Calculated properties

PW91 run on ZnO, (0001) in-plane biaxial strain of -0.5% finished: calculated smallest direct gap = 0.742 eV; vs observed: unstrained ZnO (P63mc): band gap 3.2 eV (bulk)
optB88-vdW run on CdSnSi2O6 (C2/c) finished: calculated smallest direct gap = 3.159 eV
PBE0 run on ordered ZnSe0.5Te0.5 (P-4m2) finished: calculated smallest direct gap = 2.392 eV; vs observed: ZnSe0.5Te0.5 (alloy, F-43m): band gap 2.3 eV
PBEsol run on AlAs, under 1.5 GPa pressure finished: calculated smallest direct gap = 2.051 eV; vs observed: AlAs (zinc blende, F-43m) at ambient pressure: smallest direct gap 2.9 eV (photoresponse of surface barrier contact)
HSE06@PBE run on ZnSe, under uniaxial strain of -0.8% in the [001] direction finished: calculated smallest direct gap = 2.372 eV; vs observed: unstrained ZnSe (F-43m): band gap 2.69 eV (bulk, UV-Vis absorption)
HSE06@PBE run on BN (P-6m2) finished: calculated smallest direct gap = 5.835 eV; vs observed: BN (hexagonal layered, P63/mmc): smallest direct gap 6.36 eV (film, 300 K, photocurrent excitation spectroscopy)
HSE06 run on Zn3Cd2Se2Te3 (R3m) finished: calculated smallest direct gap = 1.033 eV
PBEsol run on InAgSTe (I2_12_12_1), under uniaxial strain of -0.75% in the [010] direction (remark: doubtful: the gap is so narrow that the bands may be crossed or inverted) finished: calculated smallest direct gap = 0.141 eV
rev-vdW-DF2 run on MoTe2, atomically thin sheet, bilayer, 180° twist, Te on top of Te finished: calculated smallest direct gap = 1.133 eV
GW (G0W0 from PBE) run on cubic diamond (C) finished: calculated smallest direct gap = 7.371 eV; vs observed: smallest direct gap 7.4 eV (diamond, 300 K)
TPSS run on rock-salt CaO (Fm-3m), on the lattice of CdO finished: calculated smallest direct gap = 4.104 eV; vs observed: unstrained CaO (NaCl type, Fm-3m): smallest direct gap 6.88 eV (single crystal, 2 K, direct gap at X point)
HSE06@PBE run on cubic BiK3 finished: calculated smallest direct gap = 0.741 eV
GW (G0W0 from PBEsol) run on zinc blende CdSe, under 4.5 GPa pressure finished: calculated smallest direct gap = 1.398 eV; vs observed: CdSe (sphalerite, F-43m) at ambient pressure: band gap 1.7 eV (300 K, direct)
LDA run on ordered Ti0.25Zr0.75O2 (I4/mmm), under 6 GPa pressure finished: calculated smallest direct gap = 1.721 eV
r2SCAN0 run on H2CdO2 (P-3m1), -2.4% equibiaxial strain in (0001), other strain components zero finished: calculated smallest direct gap = 4.904 eV
HSE06@PBE run on SnPbSeTe (R3m), (11-20) slab, film thickness 8.7 Å finished: calculated smallest direct gap = 1.201 eV